Simulation summary

At the r²SCAN level, the Ag$_{4}$ScY$_{3}$ (1 0 0) surface (space group P4/mmm) (Y$_{3}$Sc termination above 4 Ag and, on the other side, 4 Ag termination above Y$_{3}$Sc) shows a mean surface excess energy per unit area of 1.30 J m-2 and a mean direction-averaged surface stress (tensile positive) of 0.8 N/m.
At the r²SCAN level, MnTe$_{2}$Zn (space group R3m) shows a Curie–Weiss temperature of -397 K.
At the r2SCAN+rVV10 level, Cs$_{2}$Ni$_{3}$Se$_{4}$ (space group Fmmm) shows a r.m.s. amplitude of vibration of cesium parallel to the a axis at 298 K of 0.126 angstrom, a r.m.s. amplitude of vibration of cesium parallel to the b axis at 298 K of 0.130 angstrom, an rms displacement of Cs along c at 298 K of 0.151 angstrom, a r.m.s. amplitude of vibration of nickel parallel to the a axis at 298 K of 0.105 angstrom, a r.m.s. amplitude of vibration of nickel parallel to the b axis at 298 K of 0.104 angstrom and an rms displacement of Ni along c at 298 K of 0.125 angstrom.
At the r2SCAN+rVV10 level, K$_{2}$Se$_{5}$ (space group P2$_{1}$2$_{1}$2$_{1}$) shows a maximum acousto-optic figure of merit M$_{2}$ for longitudinal waves of 969.60 10⁻¹⁵ s³/kg, a max. Brillouin FOM (n⁷p²/ρv) of 8598.7 10⁻⁹ m² s/kg, a dn_avg/dP of 152.10 10⁻³ per GPa and a maximum stress-optic constant C of 170.4 per TPa.
At the r²SCAN level, TiNi2In5 (space group I4/mmm) shows a magnitude of the Ni quadrupole coupling constant of 1.22 MHz and a highest-frequency Ni NQR line of 0.612 MHz.
According to r2SCAN+U, K$_{2}$FeCr$_{2}$O$_{8}$·2H$_{2}$O (space group P-1) has a saturation magnetisation μ_0M_s of 0.20 T.
At the r²SCAN level, half-Heusler AsCoTi shows a B$_{0}$ of 178 GPa.
According to PET-OMat-S (machine-learned potential), AsCdCu (space group I4$_{1}$md) has an atomic volume of 19 A^3/atom.
At the r2SCAN+D3(BJ) level, F$_{3}$NbRb (space group Pm-3m) (remark: doubtful: the cells may be in different spin or electronic states, so their differences needn't come from the stated change) shows a ΔE$_{f}$ of -2.3 eV atom⁻¹.
At the r2SCAN+rVV10, with independent particles level, As$_{5}$Se$_{8}$ (space group F-43m) shows a 193 nm k value of the film of 2.07 and a film refractive index at 193 nm of 0.91.
According to r²SCAN, Ni$_{50}$Mo$_{17}$B$_{33}$ glass (at.%) (remark: a learned potential made the glass; this method failed its lab check) has a thermal conductivity κ at 100 K of 2.08 W/mK, a thermal conductivity κ at 150 K of 2.98 W/mK, a thermal conductivity κ at 200 K of 3.81 W/mK, a thermal conductivity κ at 250 K of 4.60 W/mK, a thermal conductivity κ at 400 K of 6.92 W/mK and a thermal conductivity κ at 500 K of 8.47 W/mK.
When CdS (P63mc) is measured, the bulk modulus is 61.5 GPa. According to r²SCAN, wurtzite CdS has a B$_{0}$ of 60 GPa.
At the r²SCAN level, the (0001) surface of Mg3Sn (space group P63/mmc) (ending in Mg3Sn over Mg3Sn) shows a direction-averaged surface stress (tensile positive) of 0.7 N/m.
According to r²SCAN, hollandite KO$_{8}$Ru$_{4}$ has a density of states at the Fermi energy of 0.30 per eV per atom.
According to r2SCAN+rVV10, Im-3m Ta(110) on R3m MoS2(0001) (remark: this method failed a lab check: work of separation) has an interfacial work of separation of 1.87 J m-2.
According to r²SCAN, PtAl5 (space group P-3m1) has an out-of-plane (c-axis) ρλ product of 8.151 10⁻¹⁶ Ω m².
At the r2SCAN shifted to the HSE06 gap level, Mn$_{2}$Na$_{2}$S$_{6}$Sn (space group C2/m) shows a zero-frequency electronic refractive index of 2.57, an ion-clamped dielectric constant of 6.61, a RI at 589 nm of 2.70, a double refraction at long wavelengths of 0.569, an optical birefringence at 589 nm of 0.998 and a photon energy hν at the 1 per micron onset of direct absorption of 1.87 eV.
According to HSE06, YAM (Al$_{2}$O$_{9}$Y$_{4}$) has a calculated minimum direct band gap of 6.22 eV and a calculated energy gap including spin-orbit interaction of 6.13 eV.
In experiments on CdTe (F-43m), the band gap is 1.44 eV. At the r2SCAN + spin-orbit coupling level, CdTe (space group P4$_{2}$/mnm) shows a r2SCAN+SOC band gap of 1.09 eV.
At the r2SCAN+rVV10 level, Cs$_{2}$KTe$_{3}$ (space group Cmcm) shows a ΔE$_{f}$ of -1.0 eV atom⁻¹.
According to r2SCAN+rVV10, La$_{2}$Hf$_{2}$O$_{7}$(110) [Fd-3m] on CuInS$_{2}$(110) [I-42d] has an interfacial work of separation of 0.738 J m-2, a shortest interatomic distance across the interface of 2.09 angstrom and an interfacial dipole of -1.78 eV.
According to r²SCAN, TiMoCu (space group P4/nmm) (-0.75% biaxial strain in the (100) plane) has a calculated energy gap of 0.0 eV.
At the r2SCAN+U+rVV10 level, Br$_{6}$Cu$_{2}$Sb (space group C2/m) shows an electric field gradient V$_{zz}$ at Cu of 6.75 ×10²¹ V/m², an EFG asymmetry parameter η at the Cu site of 0.12, a magnitude of the Cu quadrupole coupling constant of 35.9 MHz, a highest-frequency Cu NQR line of 18.0 MHz, an electric field gradient V$_{zz}$ at Sb of -7.40 ×10²¹ V/m² and an EFG asymmetry parameter η at the Sb site of 0.29.
At the r2SCAN+rVV10 level, C$_{13}$H$_{14}$N$_{2}$O$_{2}$ (space group P-1) shows a carbon 2p occupation number per atom of 2.8, a DOS-weighted average of E − E$_{VBM}$ over occupied C 2p states of -4.40 eV, a hydrogen 1s occupation number per atom of 0.7, a DOS-weighted average of E − E$_{VBM}$ over occupied H 1s states of -5.18 eV, an oxygen 2p occupation number per atom of 4.5 and a DOS-weighted average of E − E$_{VBM}$ over occupied O 2p states of -3.64 eV.
According to r2SCAN+U, CaMg14CrO16 (space group Pmmm) has an E$_{hull}$ of 74 meV atom⁻¹ and a calculated density of 3.68 g/cm³.
At the r2SCAN+rVV10 with HSE06 band edges level, Cl on S's site in 1T-PtS2 (space group P-3m1) shows a (+/0) level relative to the valence band maximum of 0.69 eV and a (+/0) level's depth below the conduction band minimum of 0.54 eV.
At the HSE06 level, the AlF$_{4}$H$_{4}$N (1 0 2) surface (space group P4$_{2}$/mbc) (half a plane of F termination above HF$_{2}$, half a plane of F and 3 H, from the bulk band edges) shows a surface electron affinity (EA) of 1.0 eV.
According to r²SCAN, CuTa2O6 (space group P-1) (at 300 K) has a 50% thermal conductivity accumulation frequency of 62 cm^-1 and a 90% thermal conductivity accumulation frequency of 234 cm^-1.
According to HSE06, a selenium interstitial in SeTe$_{2}$Zn$_{3}$ (space group Cc) (remark: further charges may be stable) has a (2+/0) level relative to the valence band maximum of 0.27 eV and a (2+/0) level's depth below the conduction band minimum of 1.96 eV.
At the r²SCAN level, SZn (space group P3m1) (calculated at 300 K) shows a median free path ℓ of the phonons that carry heat of 290 nm, a median group velocity of heat-carrying phonons of 2.5 km/s and a median lifetime of the phonons responsible for heat conduction of 100 ps.
At the r2SCAN with HSE06 band edges level, Mg on Li's site in beta-Li3PO4 (space group Pmn21) (site 2a at 0 0.16 0, in the growth that favours it most) shows a ΔH$_{f}$ (E$_{F}$ = E$_{VBM}$ + E$_{g}$/2) of 0.39 eV.
According to r²SCAN, YTiSbO6 (space group P312) has an electron effective mass in the ab plane of 0.91 m_0 and a m$_{e}$* along c of 3.7 m_0.